First-principles data

PBEsol+D3 run on SiO2 (Cc), +0.8% (010) biaxial strain finished: calculated lowest direct band-gap energy E_dir = 5.714 eV [observed: unstrained SiO2 (P42/mnm): optical gap 8.75 eV (single crystal, 290 K, optical absorption threshold)]
r2SCAN with spin–orbit coupling run on Cs2LiVS4 (Fddd) finished: number density of carriers of each sign without doping at 900 K = 4.7e+15 per cm³
PET-OMat-S (machine-learned potential) run on Y4Ti4Pb3Ge (I4mm) finished: minimum optical phonon frequency ω_min at the Γ point (imaginary modes negative) = 59.91 cm-1
AMSET without the carriers' screening of phonons (r2SCAN's bands fitted to HSE06's, with spin-orbit coupling) run on Ag2Al2Te3Se (C2) finished: POP share of the total electron scattering rate at 600 K (pure crystal) = 94 %, AMSET n-type PF_best/PF_worst at 600 K and the optimal doping for the best axis = 1.1, peak n-type thermoelectric power factor S²σ at 600 K along the most favorable axis, from AMSET = 6.3 μW/(cm K²), electrical conductivity σ calculated with AMSET for 10¹⁹ cm⁻³ electron doping at 600 K = 202 S/cm, μn from AMSET at 600 K and 10¹⁹ electrons/cm³ = 126 cm² V⁻¹ s⁻¹
r2SCAN run on Zr2VMn3 (P63/mmc) finished: fractional change in magnetic moment per fractional change in volume = 1.64, bulk modulus = 76.5 GPa
PET-MAD-S 1.6 (machine-learned potential) run on AgLi2AsTe4 (I-42m) finished: minimum optical phonon frequency ω_min at the Γ point (imaginary modes negative) = 27.90 cm-1
r2SCAN+rVV10 run on C13H15Cl2NO (P21) finished: N 2p orbital occupancy per atom = 3.8, centre of gravity of the occupied N 2p states with respect to the top of the valence band = -5.27 eV, Cl 3p orbital occupancy per atom = 5.1, centre of gravity of the occupied Cl 3p states with respect to the top of the valence band = -3.17 eV
SG4 run on AuSi4P2 (C2/m) finished: ΔHf = -0.01 eV atom⁻¹